## Y2TeSeF2 (C2/m)
r2SCAN meta-GGA results
static dielectric constant: 18.1

## ilmenite-type sodium niobate
r2SCAN meta-GGA results
static dielectric constant: 14.1
experimental value: NaNbO3 (Pbcm): static permittivity = 260 (298 K, at 1 kHz)

## LiTcO4 (Cmcm)
DFT (PBEsol) results
static dielectric constant: 7.7

## perovskite potassium zinc fluoride
HSEsol results
static dielectric constant: 9.0
experimental value: static permittivity = 8.6 (single crystal, infrared reflectivity at room temperature)

## Na5Hf2F13 (C2/m)
r2SCAN meta-GGA results
static dielectric constant: 6.3

## Zn4V2O9 (P2_1)
r2SCAN meta-GGA results
static dielectric constant: 12.8

## tin telluride (Pnma)
r²SCAN and r²SCAN+rVV10 results
static dielectric constant: 38.2
experimental value: SnTe (cubic, Fm-3m): static permittivity = 1770

## BaCaCdP2 (Cmc2_1)
DFT (PBEsol) results
remark: doubtful
static dielectric constant: 18.8

## C9H20Br5N (I-4)
r²SCAN and r²SCAN+rVV10 results
static dielectric constant: 4.6

## wolframite-type iron(III) niobate
r²SCAN+U, with HSE06's ε∞ results
static dielectric constant: 29.4

## K2FeP2O7 (P-421m)
r²SCAN+U and HSE06 results
static dielectric constant: 5.6

## Sr2PdF6 (Cmce)
r2SCAN meta-GGA results
static dielectric constant: 6.2

## ZnIn3AsS4 (P1)
DFT (PBEsol) results
remark: doubtful
static dielectric constant: 11.0

## beta-manganese tetraborate
r²SCAN+U and HSE06 results
static dielectric constant: 8.2

## Al5P2AsN2 (I-4m2)
r2SCAN meta-GGA results
static dielectric constant: 11.3

## SrZrN2 (P4/nmm)
r2SCAN meta-GGA results
static dielectric constant: 26.7

## MgZn4S5 (I-4m2)
DFT (PBEsol) results
static dielectric constant: 8.5

## Ta2O5 (Pmmn)
r2SCAN meta-GGA results
remark: doubtful: two programs disagree under PBEsol
static dielectric constant: 39.4
experimental value: Ta2O5 (phase not stated): static permittivity = 24 (approximate value)

## InGa4P3As2 (R3m)
DFT (PBEsol) results
remark: doubtful
static dielectric constant: 14.4

## rubidium tungstate (C2/m)
r2SCAN meta-GGA results
static dielectric constant: 6.2

## K2NaIrH6 (Fm-3m), +1.6% biaxial strain in the (110) plane
DFT (PBEsol) results
static dielectric constant: 9.5

## CsLi2(OH)3 (P21/m)
r2SCAN meta-GGA results
static dielectric constant: 7.9

## K2AuCuTe2 (C2/m)
DFT-LDA results
remark: doubtful
static dielectric constant: 10.1

## RbCsGaF5 (Pmmm)
DFT (PBEsol) results
static dielectric constant: 6.5

## Sb4Se3S3 (Pmc2_1)
r²SCAN and r²SCAN+rVV10 results
static dielectric constant: 80.2

## Mg2Zn2S3Se (P3m1)
DFT (PBEsol) results
static dielectric constant: 8.2

## Tl2AgI3 (R-3)
r²SCAN and r²SCAN+rVV10 results
static dielectric constant: 19.2

## Mg2VO3 (P-3m1)
r²SCAN+U, with HSE06's ε∞ results
static dielectric constant: 9.4

## BaSrZn2O2Se2 (P3m1)
r2SCAN meta-GGA results
static dielectric constant: 10.9

## Ba2CoWO6 (Fm-3m)
PBEsol+U results
remark: on the crystal relaxed again in that, with a U of 3.32 eV on Co and 6.2 eV on W
static dielectric constant: 23.8
experimental value: Ba(Co0.5W0.5)O3 (alloy, Fm-3m): static permittivity = 19 (ceramic, at microwave frequency)

## Sr2ZnSb2 (Cmc2_1)
r²SCAN and r²SCAN+rVV10 results
static dielectric constant: 16.4

## Zn3InGaO6 (R3m)
r2SCAN meta-GGA results
static dielectric constant: 10.2